cubic Cl2Hg3Se2 (I213, #199)
functional: HSE
calculated E_g: 2.89 eV
expt.: band gap 3.2 eV (diffuse reflectance)

tetragonal Co9Si2Y (I41/amd, #141)
functional: r²SCAN
electric field gradient V_zz at Y: 2.32 ×10²¹ V/m²
η_Q(Y): 0.00
electric field gradient V_zz at Si: 2.24 ×10²¹ V/m²
η_Q(Si): 0.44

trigonal Au4Cd3Sc2 (P-3m1, #164)
functional: LAK
density of electronic states g(E) within roughly 0.2 eV on either side of the Fermi level: 0.490 states/eV per atom

SrF2(110) on AlInAs2(100) [zincblende (110)]
functional: r²SCAN+rVV10
ideal work of separation: 1.13 J m-2
shortest film–substrate distance: 1.79 Å
interface dipole barrier: -2.68 eV